Computed values

Q: What does B3LYP give for scheelite calcium tungstate?
A: The maximum phonon frequency at Γ with the non-analytical term correction is 926 cm-1.

Task: estimate the r²SCAN+rVV10 result for K2BaSbF in P4/mmm.
Answer: average Bader volume per K atom 21.0 Å3, average Bader volume per Ba atom 29.6 Å3, average Bader volume per Sb atom 62.0 Å3 and average Bader volume per F atom 15.4 Å3

Task: estimate the DFT (r2SCAN) result for Zr2PtP in P21/m.
Answer: Zr 4d partial density of states at the Fermi level per eV per Zr atom 0.63, Pt 5d partial density of states at the Fermi level per eV per Pt atom 0.16 and P 3p partial density of states at the Fermi level per eV per P atom 0.082

Task: estimate the DFT (r2SCAN) result for Ba3Al2Ge4 in C2/m.
Answer: volume per atom 27.1 Å³/atom

Task: estimate the r²SCAN with spin–orbit coupling result for holes in potassium hexafluorotitanate in P63mc (remark: The holes are so heavy that they may hop rather than move in bands, which the calculation assumes).
Answer: S at carrier concentration 1e+18 cm⁻³ and T = 600 K 897 uV/K, S at carrier concentration 1e+19 cm⁻³ and T = 600 K 699 uV/K, S at carrier concentration 1e+20 cm⁻³ and T = 600 K 500 uV/K and S at carrier concentration 1e+21 cm⁻³ and T = 600 K 303 uV/K

Q: What does DFT (r2SCAN) give for V2CoAl in I4/mmm?
A: The V 3d partial density of states at the Fermi level per eV per V atom is 0.77, the Co 3d partial density of states at the Fermi level per eV per Co atom is 0.58 and the Al 3p partial density of states at the Fermi level per eV per Al atom is 0.22.

Q: What does vdW-DF-C09 give for Ir substituting for Hf in Co2HfSi2 in I4/mmm (1 in 5) (remark: doubtful: it includes the strain energy of another functional's geometry)?
A: The substitutional energy is 3.52 eV.

Task: estimate the DFT-PBEsol result for Sr2Mg2ZnHg3Si4 in Cm.
Answer: B0 56 GPa

Q: What does DFT (r2SCAN) give for the (Be_Ga + Zn_Ga) complex in β-gallium oxide in C2/m (remark: the host may rearrange around Be_Ga–Zn_Ga(+2))?
A: The Eb ((Be_Ga-Zn_Ga)^+2 formed from Be_Ga^+1 + Zn_Ga^+1, positive means attraction) is -0.01 eV.

Task: estimate the r²SCAN+rVV10 with HSE06 band edges result for F-43m BN(110) grown on I-42d CuBSe2(101).
Answer: valence-band edge of BN above that of CuBSe2 -2.94 eV and conduction-band edge of BN above that of CuBSe2 0.51 eV

Measurements on MnP (Pnma) find an ordered moment of 1.29 μB (for Mn) and a saturation moment per atom of 0.645 μB (0 K).
Task: estimate the DFT (r2SCAN) result for MnP in F-43m.
Answer: highest magnetic moment on any atom 3.79 μB, magnetization 1.12 T, magnitude of the spin polarization at the Fermi level 100 % and ferromagnetic stabilization energy relative to the lowest competing magnetic order 6 meV per magnetic atom

Q: What does HISS give for Sr2NiCuP2 in P-6m2?
A: The B0 is 78 GPa.

Experiment gives Bi2MnTe4 (R-3m) a band gap of 0.17 eV (single crystal, 30 K, infrared interband onset).
Task: estimate the hybrid DFT (HSE06) result for manganese bismuth telluride in R-3m.
Answer: calculated bandgap 1.13 eV

Task: estimate the r²SCAN+rVV10 result for La4YS4 in I4/m.
Answer: average Bader volume per La atom 25.0 Å3, average Bader volume per Y atom 28.9 Å3 and average Bader volume per S atom 27.7 Å3

Q: What does r²SCAN+rVV10 give for Cs2AgU2S6 in C2/m?
A: The effective density of states in the valence band at 300 K is 4.9e+19 per cm³, the splitting between the top valence band and the next same-spin band is 0.60 eV and the separation of the valence-band edges of the two spin channels is 1.11 eV.

Task: estimate the hybrid DFT (HSE06) result for Gd3InO6 in R-3.
Answer: calculated direct band gap 5.20 eV

Q: What does DFT (r2SCAN) give for IrAsTe in P213 (at 600 K)?
A: The cubic force at classical thermal amplitudes (% of harmonic) is 15, the 4ph percentage of the scattering rate of heat-carrying modes is 4 and the off-diagonal contribution to lattice thermal conductivity in percent is 1.

Task: estimate the r²SCAN+rVV10 with HSE06 band edges result for P63/mmc WSe2(0001) on C2/c Nb2O5(100).
Answer: valence-band edge of WSe2 above that of Nb2O5 3.50 eV and conduction-band edge of WSe2 above that of Nb2O5 0.813 eV

Task: estimate the r²SCAN+rVV10 result for CaSn5Te6 in C2/m.
Answer: B0 46 GPa

Task: estimate the DFT (r2SCAN) result for Ti2WFe in P4/mmm.
Answer: (ρλ)_max (worst transport axis) 25.1 ×10⁻¹⁶ Ω m²

Q: What does r²SCAN+rVV10 give for BiAlS2 in P3m1?
A: The wavelength at the reflectance minimum is 720 nm and the reflectivity at the dip wavelength is 21 %.

Q: What does hybrid DFT (HSE06) give for the point defect Sb_Se in stannite-type CZTSe (1 in 16) (remark: doubtful: it includes the strain energy of another functional's geometry)?
A: The substitutional energy is 1.74 eV.

Task: estimate the r²SCAN+rVV10 result for a-C18H28N6Si48 (1.951 g/cm3) (remark: a learned potential made the glass; the alloy has partly unmixed).
Answer: harmonic lattice specific heat CV at 500 K 1.10 J/g·K and harmonic lattice specific heat CV at 600 K 1.17 J/g·K

Q: What does DFT (LDA) give for NaLi2Ag3C6 in R32?
A: The volume per atom is 16.4 Å³/atom.